Calculated properties

ThPaPt<sub>2</sub> [P2<sub>1</sub>/c] by PET-MAD, harmonic, on a structure that the potential relaxed and DFT didn't => MLIP ratio of the top to the bottom of the first phonon gap (1 if gapless) 1, zero-point energy from a machine-learned potential 16.4 meV/atom, vibrational entropy at 298 K from a machine-learning potential 192.4 J/(mol K)
CdS [P63mc] by PBEsol => lowest zone-center optical phonon frequency (negative if imaginary) 36.66 cm-1, average linear thermal expansion coefficient at 300 K 3.470 ×10⁻⁶ K⁻¹, in-plane (⊥ c) coefficient of linear thermal expansion at 300 K 3.443 ×10⁻⁶ K⁻¹, c-axis coefficient of thermal expansion (CTE) at 300 K 3.524 ×10⁻⁶ K⁻¹, mean Gruneisen parameter ⟨γ⟩ (300 K) 0.415, C<sub>p</sub>(300 K) 46.34 J/(mol K) [lab value: CdS (greenockite, P63mc): linear thermal expansion coefficient = 4 10⁻⁶/K (along c); CdS (hexagonal, P63mc): linear thermal expansion coefficient = 4 10⁻⁶/K (300 K); CdS (wurtzite, P63mc): linear thermal expansion coefficient = 4 10⁻⁶/K (in the basal plane, 300 K), Grüneisen parameter = -0.8 (low-temperature limit, from thermal expansion), heat capacity = 47.4 J/(mol K) (298 K)]
Cd<sub>3</sub>SnTe<sub>4</sub> [P4/mmm] by PBEsol => lowest zone-center optical phonon frequency (negative if imaginary) 20.88 cm-1, average linear thermal expansion coefficient at 300 K 20.82 ×10⁻⁶ K⁻¹, in-plane (⊥ c) coefficient of linear thermal expansion at 300 K 23.04 ×10⁻⁶ K⁻¹, c-axis coefficient of thermal expansion (CTE) at 300 K 16.38 ×10⁻⁶ K⁻¹, mean Gruneisen parameter ⟨γ⟩ (300 K) 2.298, C<sub>p</sub>(300 K) 206.64 J/(mol K)
rock-salt hafnium mononitride (HfN) by PET-OMAD-S (machine-learned potential) => average linear thermal expansion coefficient at 300 K 5.401 ×10⁻⁶ K⁻¹, mean Gruneisen parameter ⟨γ⟩ (300 K) 1.495, C<sub>p</sub>(300 K) 39.42 J/(mol K), S at 298.15 K 44.58 J/(mol K) [lab value: linear thermal expansion coefficient = 6.9 10⁻⁶/K (293 to 1373 K, porosity 3.1%), heat capacity = 40.4 J/(mol K), standard entropy = 45.2 J/(mol K) (cubic, 298 K)]
D022 titanium trialuminide (TiAl3) [I4/mmm] by PET-MAD, by thermodynamic integration => melting temperature T<sub>m</sub> calculated with a foundation potential 1826 K, ΔH<sub>fus</sub> (uMLIP) 125.2 kJ/mol, relative volume change upon melting from a universal machine-learning interatomic potential 9.6 % [lab value: melting point = 1393 °C (tI8)]
CdMgSe<sub>2</sub> [P3m1] by PET-OMAD-S (machine-learned potential) => lowest zone-center optical phonon frequency (negative if imaginary) 36.27 cm-1, average linear thermal expansion coefficient at 300 K 3.289 ×10⁻⁶ K⁻¹, in-plane (⊥ c) coefficient of linear thermal expansion at 300 K 5.280 ×10⁻⁶ K⁻¹, c-axis coefficient of thermal expansion (CTE) at 300 K -0.692 ×10⁻⁶ K⁻¹, mean Gruneisen parameter ⟨γ⟩ (300 K) 0.326, C<sub>p</sub>(300 K) 94.48 J/(mol K)
yttrium oxybromide (YOBr) [R-3m] by a learned potential, harmonic, at constant volume, on a structure that the potential relaxed and DFT didn't => lattice specific heat C<sub>v</sub> at 298 K (harmonic phonons, ML potential) 65.1 J/(mol K)
cubic Laves phase YCo<sub>2</sub>, double counting: fixed, kelvin: 600 by PBEsol+DMFT at 600 K with a fixed double counting, paramagnetic => paramagnetic DMFT band gap 0.0 eV, DMFT mass enhancement 1.7, Sommerfeld coefficient γ per formula unit from DMFT 14.4 mJ/(mol K²), largest dynamically screened local magnetic moment along a single axis in the paramagnetic phase (DMFT) 0.4 Bohr magnetons, maximum DMFT instantaneous local moment √⟨m_z²⟩ 1.51 Bohr magnetons [lab value: YCo2 (Fd-3m): band gap = 0 eV (a metal, no gap), Sommerfeld coefficient = 36.3 mJ/(mol K²)]
wurtzite indium(III) arsenide (InAs) by PET-OMAD-S (machine-learned potential) => S at 298.15 K 79.62 J/(mol K) [lab value: InAs (F-43m): standard entropy = 75.7 J/(mol K) (single crystal, 298 K)]
LiSn<sub>2</sub>As<sub>3</sub>O<sub>12</sub> [Cmm2], element: Sn by r²SCAN+rVV10, harmonic, at constant volume => harmonic heat capacity C<sub>V</sub> at 298 K (r2SCAN) 315 J/(mol K)
Pr<sub>3</sub>CBr<sub>5</sub> [P-1] by self-consistent phonons (a learned potential corrected by r²SCAN+rVV10, on DFT's structure as the potential relaxed it when warm) => dynamical stabilization temperature (SCPH, r2SCAN-corrected potential) 0.0 K, lowest static phonon frequency among unit-cell-doubling modes at 300 K from SCPH using an r²SCAN-corrected interatomic potential 20 cm-1, static frequency of the lowest Γ-point optical phonon at 300 K from SCPH with an r2SCAN-corrected potential 41 cm-1, static frequency of the softest supercell mode at 300 K from SCPH with an r2SCAN-corrected MLIP 20 cm-1, vibrational entropy at 300 K by SCPH in a potential corrected to r2SCAN 362.7 J/(mol K), SCPH phonon free energy at 300 K using a machine-learned potential corrected to r2SCAN -40.5 meV/atom
AlGaP<sub>2</sub> [P-4m2] by PET-OMAD-S (machine-learned potential) => average linear thermal expansion coefficient at 300 K 3.792 ×10⁻⁶ K⁻¹, mean Gruneisen parameter ⟨γ⟩ (300 K) 0.526, C<sub>p</sub>(300 K) 85.48 J/(mol K), S at 298.15 K 97.20 J/(mol K)
K4ZnP2 [R-3m] by PBEsol, harmonic => vibrational contribution to the entropy at T = 298 K from DFT-PBEsol 287.7 J/(mol K), PBEsol frequency of the softest cell-doubling mode (negative values denote imaginary modes) 28 cm-1, PBEsol maximum zone-center phonon frequency without the nonanalytic term 413 cm-1, ⟨ω<sub>ph</sub>⟩ from PBEsol 131 cm-1, ZPE (PBEsol) 24.4 meV/atom, PBEsol first phonon gap edge ratio (upper/lower, 1 if gapless) 1.75 [lab value: highest zone-centre phonon = 415 cm⁻¹ (powder, far-infrared absorption)]
CeRuC<sub>2</sub> [Cmcm] by PBEsol, quasi-harmonic to first order, at constant pressure => PBEsol specific heat at constant pressure at 300 K 79.6 J/(mol K)
CsCl-type SiRu [Pm-3m] by PBEsol => average linear thermal expansion coefficient at 300 K 7.869 ×10⁻⁶ K⁻¹, mean Gruneisen parameter ⟨γ⟩ (300 K) 2.203, C<sub>p</sub>(300 K) 44.76 J/(mol K), S at 298.15 K 46.62 J/(mol K)
BaTl<sub>2</sub>In<sub>2</sub> [I4/mmm], element: Ba by PBEsol, harmonic => PBEsol first phonon gap edge ratio (upper/lower, 1 if gapless) 1.33, ZPE (PBEsol) 13.6 meV/atom, vibrational contribution to the entropy at T = 298 K from DFT-PBEsol 275.0 J/(mol K), constant-volume heat capacity at 298 K (PBEsol, harmonic approximation) 123.0 J/(mol K), PBEsol barium phonon band center 55 cm-1, single-axis r.m.s. vibration amplitude of barium at 298 K calculated with the PBEsol functional 0.179 angstrom